First-principles data

* rock-salt SrS [Fm-3m], -1% uniaxial strain along [001]: DFT-PBEsol directionally averaged hole effective mass (harmonic mean) 0.499 m₀, Voigt–Reuss–Hill shear modulus 35.13 GPa, isotropic Young's modulus in the Voigt–Reuss–Hill (VRH) scheme 86.90 GPa, strain-induced change in total energy 1.048 meV atom⁻¹, σ (uniaxial, tension positive) -1.253 GPa
* Al$_{3}$SbAs$_{2}$ [P3m1]: mBJ directionally averaged hole effective mass (harmonic mean) 0.286 m₀
* CuAu-ordered InGaP2 [P-4m2]: DFT-PBE directionally averaged hole effective mass (harmonic mean) 0.171 m₀
* NaNbS2 [P63/mmc], -1.5% uniaxial strain along [0001], other dimensions held: DFT-PBEsol directionally averaged hole effective mass (harmonic mean) 0.617 m₀
* TaVMoO8 [Cm], -4.5% biaxial strain in the (100) plane: DFT-r2SCAN directionally averaged hole effective mass (harmonic mean) 2.213 m₀, strain-induced change in total energy 51.56 meV atom⁻¹, mean in-plane stress σ$_{∥}$ (positive = tensile) -14.61 GPa
* half-Heusler TiPdGe: DFT (LDA) directionally averaged hole effective mass (harmonic mean) 0.835 m₀, Voigt–Reuss–Hill shear modulus 58.39 GPa, isotropic Young's modulus in the Voigt–Reuss–Hill (VRH) scheme 156.4 GPa, second-order elastic constant C$_{11}$ 209.4 GPa, second-order elastic constant C$_{12}$ 138.6 GPa
* 3R-CuAlO$_{2}$: WC (remark: doubtful) directionally averaged hole effective mass (harmonic mean) 2.148 m₀ [experiment: hole mass = 0.6 m_e (delafossite 3R, single crystal, in the basal plane, 300 K, ARPES)]
* GaAl$_{2}$BN$_{4}$ [I$\bar{4}$2m], (100) in-plane biaxial strain of +1.6%, no out-of-plane cell relaxation: revTPSS directionally averaged hole effective mass (harmonic mean) 0.549 m₀, strain-induced change in total energy 7.149 meV atom⁻¹, mean in-plane stress σ$_{∥}$ (positive = tensile) 7.742 GPa
* Li$_{3}$PbGaTe$_{4}$ [P$\bar{4}$3m]: BLYP (remark: doubtful: the gap is so narrow that the bands may be inverted) directionally averaged hole effective mass (harmonic mean) 0.573 m₀
* 3C-SiC [F-43m], -3.6% biaxial strain in the (001) plane, other dimensions held: DFT (LDA) (remark: doubtful) directionally averaged hole effective mass (harmonic mean) 0.528 m₀ [experiment: unstrained SiC (3C, F-43m): hole mass = 0.45 m_e]
* AlSb [F-43m], +1.5% uniaxial strain along [111]: PBE+D3(BJ) directionally averaged hole effective mass (harmonic mean) 0.180 m₀ [experiment: unstrained AlSb (F-43m): hole mass = 0.4 m_e]
* Li$_{3}$Sb [Fm$\bar{3}$m]: DFT-r2SCAN directionally averaged hole effective mass (harmonic mean) 0.303 m₀
* ordered In$_{0.5}$Al$_{0.5}$P [P3m1], biaxially strained by -1.5% in the (0001) plane: DFT-PBE directionally averaged hole effective mass (harmonic mean) 0.294 m₀, strain-induced change in total energy 5.265 meV atom⁻¹, mean in-plane stress σ$_{∥}$ (positive = tensile) -2.422 GPa
* ordered Hf$_{0.25}$Zr$_{0.75}$S$_{2}$ [P$\bar{4}$m2]: revPBE directionally averaged hole effective mass (harmonic mean) 0.401 m₀
* rock-salt CsF [Fm-3m], at 4 GPa: GLLB-SC directionally averaged hole effective mass (harmonic mean) 1.111 m₀
* GaAl$_{2}$PSb$_{2}$ [Cm], at the lattice parameters of GaAl$_{2}$AsSb$_{2}$: DFT (LDA) directionally averaged hole effective mass (harmonic mean) 0.161 m₀
* YAlN$_{2}$ [P3m1], biaxially strained by -3% in the (0001) plane: PBEsol+SOC directionally averaged hole effective mass (harmonic mean) 1.037 m₀
* SiS2 [P3221]: PW91 (remark: doubtful) directionally averaged hole effective mass (harmonic mean) 2.926 m₀
* zuktamrurite (FeP$_{2}$): DFT-PBE (remark: doubtful) directionally averaged hole effective mass (harmonic mean) 3.237 m₀
* BeTe [F$\bar{4}$3m], uniaxially strained by -2% along [111]: mBJ directionally averaged hole effective mass (harmonic mean) 0.324 m₀
* RbAg$_{3}$Cl$_{4}$ [Pm$\bar{3}$m]: DFT (LDA) directionally averaged hole effective mass (harmonic mean) 0.746 m₀, Voigt–Reuss–Hill shear modulus 11.98 GPa, isotropic Young's modulus in the Voigt–Reuss–Hill (VRH) scheme 33.24 GPa, highest zone-center phonon frequency of the computed cell 311.9 cm^-1, ν (Hill average) 0.388, longitudinal wave speed c$_{L}$ in a polycrystal 3.556 km/s
* BeHg$_{3}$Zn$_{2}$Te$_{6}$ [Cm]: GLLB-SC directionally averaged hole effective mass (harmonic mean) 0.107 m₀
* ordered SrTe$_{0.25}$Se$_{0.75}$ [Pm$\bar{3}$m]: DFT-PBEsol directionally averaged hole effective mass (harmonic mean) 0.365 m₀, Voigt–Reuss–Hill shear modulus 26.78 GPa, isotropic Young's modulus in the Voigt–Reuss–Hill (VRH) scheme 66.31 GPa, highest zone-center phonon frequency of the computed cell 168.7 cm^-1, ΔE$_{mix}$ vs. Fm$\bar{3}$m SrSe and Fm$\bar{3}$m SrTe 32.02 meV atom⁻¹, ν (Hill average) 0.238
* cubic CdTe, biaxially strained by +2.4% in the (001) plane: WC directionally averaged hole effective mass (harmonic mean) 0.113 m₀ [experiment: unstrained CdTe (zincblende, F-43m): hole mass = 0.66 m_e]